Computed values

Formula & Space group & Case & lab value & Method & Remark & Result \\
\hline
Cl₃CrK₄Se₂ & R3̄m & - & - & r2SCAN+rVV10 & - & density 2.97 g/cm³; energy above competing phases 45 meV/atom; cohesive energy 3.46 eV/atom \\
zinc-blende BP & F-43m & at 20 GPa & BP (zinc blende, F-43m) at ambient pressure: highest zone-centre phonon 794 cm⁻¹ (300 K, Raman scattering) & PBEsol & without LO-TO splitting & highest zone-center phonon 893 cm⁻¹ \\